Calculated properties

ZrMoWO₈ (P3m1, #156) was studied in r2SCAN+D3(BJ), where its heat of formation equals -2.59 eV/atom.
CaNi₂Ga (R-3m, #166) was studied in r²SCAN, where its abs(CQ) for Ni equals 14.1 MHz, its highest ν_NQR(Ni) equals 7.05 MHz, its principal EFG component Vzz at the Ga site equals 13.3 ×10²¹ V/m², its Ga quadrupolar asymmetry parameter ηQ equals 0.00, its abs(CQ) for Ga equals 54.8 MHz and its highest ν_NQR(Ga) equals 27.4 MHz.
FeCr(PO₄)₂ (R3, #146) was studied in HSE, where its theoretical direct gap Eg^dir equals 3.60 eV.
Within r²SCAN, Ag2V3TeS6 (Pm) is found to have a K0 of 66 GPa.
A neutral Ta monovacancy (VTa) in TaMn₂Si (Fm-3m, #225) (32-atom cell) was studied in GGA-PBEsol, where its mean density of states in a window of roughly ±0.4 eV centred on EF equals 0.758 states/eV per atom, its near-EF spin polarization equals -36.34 %, its net magnetic moment of the simulation cell (spin only) equals 12.87 μ_B and its maximum site-projected spin moment equals 1.589 μ_B.
Within r2SCAN+rVV10 with HSE06 band edges, marcasite-type NiSb₂ (110) deposited on rhombohedral SbI₃ (01-12) (remark: this method failed a lab check: a barrier's change between two metals on one substrate) is found to have an Ec − EF at the interface of 0.939 eV and an EF − Ev at the interface of 1.25 eV.
Within r²SCAN, ordered LiHf₀.₅Zr₀.₅ON (P4/mmm, #123) is found to have a principal EFG component Vzz at the N site of -1.57 ×10²¹ V/m², a N quadrupolar asymmetry parameter ηQ of 0.46, an abs(CQ) for N of 0.777 MHz and a highest ν_NQR(N) of 0.673 MHz.
Within r2SCAN+U, LiTlNpF6 (P-31c) is found to have a convex hull distance ΔE_hull of 86 meV per atom and a volumetric mass density of 5.67 g/cc.
Within r2SCAN with HSE06 band edges, F-site S (SF) in LiTiF₅ (C2/c, #15) (site 4e at 0 0.93 0.25) (remark: further charges may be stable) is found to have a zero-phonon line (ZPL) for hole capture at q = -1 of 4.29 eV, a Franck-Condon shift dFC for capture of a hole by a center of charge -1 of 1.64 eV, an avg. phonon energy (h⁺ capture at q = -1) of 54 meV, a lower bound on the Huang–Rhys factor S for hole capture in charge state -1 of 30.7, a classical barrier for nonradiative hole capture in charge state -1 of 1.07 eV and a free-to-bound emission peak (radiative hole capture, initial q = -1) of 2.65 eV.
Pd₇AlP₂Te₂ (I4/mmm, #139) was studied in r²SCAN, where its mean Bader basin volume V_Bader of Pd equals 17.5 Å^3, its mean Bader basin volume V_Bader of Al equals 7.8 Å^3, its mean Bader basin volume V_Bader of P equals 16.6 Å^3 and its mean Bader basin volume V_Bader of Te equals 25.9 Å^3.
Cu2O (I41/amd) was studied in r²SCAN, where its V/N equals 11.6 A^3/atom. When Cu2O (Pn-3m) is measured, the volume is 12.96 Å³/atom (diffraction).
FeIrO5 (P-1) was studied in r2SCAN+U, where its free-carrier plasma frequency equals 1.98 eV, its r.m.s. Fermi speed equals 2.18 ×10⁵ m/s, its ρ·λ equals 29.7 ×10⁻¹⁶ Ω m², its ωp,min equals 1.46 eV, its Drude plasma energy (maximum over directions) equals 2.32 eV and its ρλ product along the best axis equals 21.7 ×10⁻¹⁶ Ω m².
Within r²SCAN, C₂₁H₁₅FO₂ (P2₁, #4) is found to have a r2SCAN gap without SOC of 3.07 eV.
Within HSE, Au₄Sn₂BiSb (I-4m2, #119) (remark: doubtful: it includes the strain energy of another functional's geometry) is found to have a heat of formation of -0.01 eV/atom.
Within r2SCAN+D4, C₁₈H₄Cl₄As₄S₄ (P-1, #2) (+3% uniaxial strain along [001]) (remark: doubtful) is found to have a hole conductivity effective mass (directional harmonic mean) of 2.482 mₑ.
Within r2SCAN+rVV10, cubic LaP (100) on a tetragonal LaCuOS (001) substrate is found to have a work of separation (WoS) of 1.64 J/m^2, a closest atomic contact across the interface of 2.23 Å and an interface dipole of -1.15 eV.
Fe₃Co₂Sn₃ (R3m, #160) (at 3 GPa) was studied in GGA-PBEsol, where its net spin moment equals 0.80 μ_B/atom.
Within HISS+SOC, Y₃Zr (Pmm2, #25) is found to have a theoretical Eg of 0.00 eV.
Within PBEsol+DMFT at 600 K with a fixed double counting, L10 MnGa (P4/mmm, #123) is found to have a minimum of the magnetic-ion character at the VBM and at the CBM (DMFT, 0 if gapless or if the gap is set by a wide band) of 0.00 % and an average long-lived magnetic moment of the Mn atoms from DMFT of 2.91 μ_B.
Ru₂MoGe (P4/mmm, #123) was studied in r²SCAN, where its color coordinate L* equals 81, its a* coordinate in CIELAB color space equals 2, its CIELAB b* equals 3 and its C* (CIELAB color) equals 3.
Within GFN1-xTB (tight binding), ordered ZrS₁.₂₅Se₀.₅Te₀.₂₅ (P3m1, #156) (at 4 GPa) (remark: doubtful: it relaxed to a cell whose proportions differ from the given one's by over 8%) is found to have a V/N of 20.8 A^3/atom.
Within r²SCAN, alpha-strontium disilicide (remark: may be too low, without LO-TO splitting) is found to have a highest lattice vibrational frequency of 414 cm⁻¹.
BeCuGaSe3 (Cm) was studied in HSE, where its cell length a equals 12.77 Å, its unit cell dimension b equals 3.844 Å, its c equals 5.506 Å, its volumetric mass density equals 5.161 g/cc, its average distance from each atom to its closest neighbor equals 2.286 Å and its interaxial angle β in the conventional cell equals 115.5 deg.
Within HSE, Ti3ReNi2 (P4/mmm) (-3% uniaxial strain along [100]) is found to have a V/N of 13.7 A^3/atom.